Computed values

Crystal; Space group; Case; Functional; Remark; Surface ionisation energy [eV]; observed
MoTe2O7; No. 14; (010) surface plane, outermost layer O, subsurface O, Te, O and MoO, from the bulk band edges; r²SCAN; -; 7.97; -
La2W2O9; P-1; (100) surface; r²SCAN; -; 7.38; -
titanium dioxide (TiO2); No. 62; (001) surface plane, 9.0 Å slab; r²SCAN; -; 6.89; TiO2 (P42/mnm): surface ionisation energy = 7.57 eV (single crystal, (001) face, UPS work function plus XPS valence-band edge)
orthorhombic perovskite yttrium scandate; -; (121) surface plane; r²SCAN; -; 6.41; -
iron trialuminide (FeAl3); No. 136; (001) surface plane, outermost layer Al, subsurface FeAl, from the bulk band edges; HSE; -; 3.74; -
elpasolite Cs2KFeF6; -; (100) surface plane, outermost layer half a layer of Cs, subsurface F, from the bulk band edges; r²SCAN+U; -; 5.78; -
rock-salt strontium sulfide; No. 225; (110) surface plane, 4.2 Å slab; HISS; -; 5.58; -
SrGa2Te4; Cccm; (001) surface, ending in half a plane of Sr over Te, from the bulk band edges; HSE; -; 4.24; -
cubic perovskite strontium metasilicate; -; (211) surface plane; r²SCAN; -; 6.12; -
HfZr2S3Te3; No. 1; nanosheet, 1 monolayer; HSE12s; doubtful: this k-mesh is coarse for a metal; 5.26; -
Ga2AsSb; Pmn21; (100) surface, 4.2 Å film; r²SCAN; -; 5.25; -
double perovskite Sr2InTaO6; -; (001) surface plane, outermost layer O, subsurface 2 Sr, from the bulk band edges; HSE; -; 5.24; -
HfZr2SiC4; P3m1; (11-20) surface, 3.4 Å film; vdW-DF2; -; 4.25; -
ZrSeS2; No. 11; (102) surface plane, outermost layer half a layer of S, subsurface half a layer of S, Zr, half a layer of S, Se, Se, half a layer of S and Zr, from the bulk band edges; r²SCAN+rVV10; -; 5.41; -
α-rhodium(III) oxide; -; (01-12) surface plane; r²SCAN; -; 5.02; -
inverse spinel CuGa2O4; Imma; (101) surface, ending in half a plane of Cu over Ga, from the bulk band edges; HSE; -; 6.87; -
Ca2SF2; No. 164; (01-11) surface plane; r²SCAN; -; 5.10; -
lapieite (CuNiSbS3); -; (010) surface plane, 11.1 Å slab; HSE; -; 5.65; -
BeSiAs2; No. 26; (010) surface plane; r²SCAN; -; 5.15; -
ferroferric oxide (Fe3O4); No. 63; (001) surface plane, outermost layer FeO, subsurface O, from the bulk band edges; r²SCAN+U; -; 5.63; -
BaAg2SiS4; No. 23; (010) surface plane, outermost layer 2 S, subsurface BaAg2Si, from the bulk band edges; HSE; -; 5.38; -
In2GeS4; No. 12; (201) surface plane, outermost layer S, subsurface S and In, from the bulk band edges; HSE; -; 5.43; -
Cu2BeSiS4; No. 121; (101) surface plane, outermost layer half a layer of Be, subsurface S, from the bulk band edges; r²SCAN; -; 5.70; -
Ca4GeN4; No. 2; (010) surface plane, outermost layer Ca, subsurface Ca and N, from the bulk band edges; HSE; The ionisation energy lies outside the usual range, so it may be wrong; 1.95; -